Task: estimate the r²SCAN, harmonic result for tetragonal Ca₃BN₃ in No. 123.
Answer: ratio of the lowest phonon gap's upper edge to its lower (1 if there is no gap) by r2SCAN 1.02, zero-point energy by r2SCAN 74.3 meV per atom and vibrational entropy at 298 K by r2SCAN 135.1 J/(mol K)

Task: estimate the DFT-r2SCAN result for FeNi3 in Pmmm.
Answer: energy above hull 57 meV/atom, cohesive energy 4.73 eV/atom, states at Fermi level 0.74 per eV per atom, unenhanced Sommerfeld coefficient 7.00 mJ/(mol K²) and density 8.88 g/cm³

Task: estimate the DFT-r2SCAN result for orthorhombic VIrSi in No. 62.
Answer: energy above hull 0.0 meV/atom, cohesive energy 6.29 eV/atom, states at Fermi level 0.07 per eV per atom, unenhanced Sommerfeld coefficient 0.48 mJ/(mol K²), density 10.69 g/cm³ and formation energy with spin-orbit coupling -0.790 eV/atom

Task: estimate the PBEsol+DMFT result for cubic CrNi₃S₄ in No. 215.
Answer: electronic heat capacity coefficient γ 38.088 mJ/(mol K²)

Task: estimate the r²SCAN+rVV10 result for triclinic ZnIn₂Te₂S₂ in No. 1.
Answer: vibrational entropy (50 K) 44.8 J/(mol K), vibrational entropy (100 K) 108.5 J/(mol K), vibrational entropy (200 K) 203.7 J/(mol K), vibrational entropy (298 K) 268.1 J/(mol K), vibrational entropy (600 K) 385.7 J/(mol K) and vibrational entropy (1000 K) 474.6 J/(mol K)

Q: What does DFT-r2SCAN give for orthorhombic ScZrGe₄ in No. 38?
A: The energy above hull is 0.0 meV/atom, the cohesive energy is 4.82 eV/atom, the states at Fermi level is 0.27 per eV per atom, the unenhanced Sommerfeld coefficient is 3.90 mJ/(mol K²) and the density is 6.45 g/cm³.

Q: What does DFT-r2SCAN give for orthorhombic WCoIr₂ in No. 38?
A: The energy above hull is 36 meV/atom, the cohesive energy is 6.97 eV/atom, the states at Fermi level is 0.50 per eV per atom, the unenhanced Sommerfeld coefficient is 4.68 mJ/(mol K²), the density is 18.98 g/cm³ and the formation energy with spin-orbit coupling is -0.237 eV/atom.

Q: What does DFT-r2SCAN give for orthorhombic CaRhSi₂ in No. 62?
A: The energy above hull is 51 meV/atom, the cohesive energy is 4.98 eV/atom, the states at Fermi level is 0.45 per eV per atom, the unenhanced Sommerfeld coefficient is 4.28 mJ/(mol K²) and the density is 4.61 g/cm³.

Q: What does r²SCAN+rVV10 give for a-SbTeSeS (atomic ratio Sb:Te:Se:S = 15:56:9:20) (remark: a learned potential made the glass)?
A: The vibrational entropy at 300 K is 5.63 k_B per atom and the zero-point energy is 21.6 meV/atom.

Q: What does DFT-PBEsol give for tetragonal CuAgAl₂Te₄ in No. 82?
A: The mean linear thermal expansion coefficient at 300 K is 6.249 10⁻⁶/K, the mean Grüneisen parameter at 300 K is 0.734, the heat capacity at constant pressure at 300 K is 188.96 J/(mol K) and the entropy at 298.15 K is 316.40 J/(mol K).

Task: estimate the r²SCAN+rVV10 result for monoclinic vanadium(IV) telluride (VTe₂) in No. 12.
Answer: electrons part of heat capacity 0.9 J/(mol K)

Q: What does harmonic phonons in HSE06 (as a correction to r²SCAN's) give for orthorhombic lithium alanate (LiAlH₄) in No. 65?
A: The ratio of the lowest phonon gap's upper edge to its lower (1 if there is no gap) by HSE06 is 1.02, the zero-point energy by HSE06 is 153.0 meV per atom, the vibrational entropy at 298 K by HSE06 is 57.0 J/(mol K) and the harmonic heat capacity at 298 K by HSE06 is 64.8 J/(mol K).
In experiments on LiAlH4 (P21/c), the standard entropy is 78.72 J/(mol K) (298.15 K, evaluated compilation) and the heat capacity is 83.18 J/(mol K) (298 K).

Task: estimate the PBEsol+DMFT result for α-V₃S.
Answer: electronic heat capacity coefficient γ 10.876 mJ/(mol K²)

Task: estimate the DFT-r2SCAN result for cubic Rb₂AcOsO₆ in No. 225.
Answer: energy above hull 16 meV/atom, cohesive energy 5.06 eV/atom, states at Fermi level 0.39 per eV per atom, unenhanced Sommerfeld coefficient 9.2 mJ/(mol K²), density 6.87 g/cm³ and formation energy with spin-orbit coupling -2.040 eV/atom

Task: estimate the r²SCAN, quasi-harmonic to first order, at constant pressure, with the electrons' part, if any result for TiNb2C2 in R-3m.
Answer: heat capacity at constant pressure at 300 K by r2SCAN 95.0 J/(mol K)

Q: What does PBEsol+DMFT give for monoclinic Pd₃Ag₂Sn in No. 10?
A: The electronic heat capacity coefficient γ is 4.410 mJ/(mol K²).